Computed values

Q: What does revPBE give for Dy3Ga5O12 (space group Ia-3d)?
A: The volume is 12.2 Å³/atom.
Experiment gives Dy3Ga5O12 (Ia-3d) a volume of 11.65 Å³/atom (300 K, diffraction).

Q: What does r2SCAN+rVV10 give for CsCuTe (space group C2/m)?
A: The volume is 34.2 Å³/atom.

Task: estimate the r2SCAN result for B1 ScS.
Answer: volume 17.7 Å³/atom
In the lab, it shows a volume of 17.23 Å³/atom (diffraction).

Q: What does LDA give for AgAlSiTe4 (space group I-4)?
A: The volume is 28.7 Å³/atom.

Q: What does r2SCAN+rVV10 give for CuInGe2N4 (space group I-4)?
A: The volume is 12.0 Å³/atom.

Task: estimate the LDA result for Co2AlSi (space group Fm-3m).
Answer: volume 10.5 Å³/atom

Task: estimate the r2SCAN+SOC result for InGa3P2Sb2 (space group Pm) (under uniaxial strain of -4.5% in the [100] direction).
Answer: volume 24.9 Å³/atom

Task: estimate the r2SCAN result for SrCa10Mg2 (space group Fmmm).
Answer: volume 41.8 Å³/atom

Q: What does r2SCAN+rVV10 give for K3TaO4 (space group P2/c)?
A: The volume is 15.8 Å³/atom.

Task: estimate the r2SCAN+U+rVV10 result for VCl2·2H2O (space group C2/m).
Answer: volume 12.2 Å³/atom

Task: estimate the r2SCAN+rVV10 result for KNaTeCl6 (space group P312).
Answer: volume 30.0 Å³/atom

Q: What does PBEsol give for H3PO4 (space group P21/c)?
A: The volume is 10.5 Å³/atom.
Measurements on H3PO4 (P21/c) find a volume of 8.67 Å³/atom (295 K, diffraction).

Q: What does MS-B86bl give for Ge5SnS5Se (space group P3m1) (at 6 GPa)?
A: The volume is 19.3 Å³/atom.

Q: What does mBEEF give for BeZnSeTe (space group R3m)?
A: The volume is 22.8 Å³/atom.

Task: estimate the r2SCAN result for MnFe3PtNi (space group Pmm2) (at p = 2.5 GPa) (remark: doubtful).
Answer: volume 12.7 Å³/atom

Task: estimate the rigid-ion Morse (force field) result for rock-salt BaO (space group Fm-3m) (+1.2% biaxial strain in the (001) plane).
Answer: volume 21.2 Å³/atom

Task: estimate the r2SCAN+U result for Cu2CoF6 (space group P-1).
Answer: volume 11.7 Å³/atom

Task: estimate the PET-OMat-S (machine-learned potential) result for BeHg2SSe2 (space group P3m1).
Answer: volume 20.2 Å³/atom

Task: estimate the r2SCAN result for TiCoGa (space group R3m).
Answer: volume 14.1 Å³/atom

Task: estimate the r2SCAN result for YbTh(PO4)2 (space group C2).
Answer: volume 13.0 Å³/atom

Task: estimate the r2SCAN result for InGe3N5 (space group Pca21).
Answer: volume 13.1 Å³/atom

Q: What does r2SCAN give for HfTa2V2C4As (space group P63/mmc)?
A: The volume is 11.7 Å³/atom.

Q: What does OFR2 give for PdInSb (space group P4/nmm)?
A: The volume is 22.3 Å³/atom.

Task: estimate the PBEsol result for TiBi2AlO6 (space group R3).
Answer: volume 11.6 Å³/atom